[vdW-DF-cx] 3R-zirconium dichloride in No. 160: magnetic moment = 0.0 μB/atom
[VASP (PBEsol with hybrid band edges)] WS2:Nb (N_Nb = 10^20.54 cm⁻³, T_growth = 1100 °C, anion share = 0.6): log10 of the holes per cm³ = 20.54, acceptor level = 0.186 eV, supersaturation = 0.114 eV
[r²SCAN+rVV10] Ni3AgGe in No. 147: density = 9.70 g/cm³, energy above competing phases = 38 meV/atom, cohesive energy = 4.57 eV/atom, states at Fermi level = 0.51 per eV per atom
[r²SCAN+D4] HgCdO2 in No. 12: volume = 15 Å³/atom [measured: volume = 15.04 Å³/atom (diffraction)]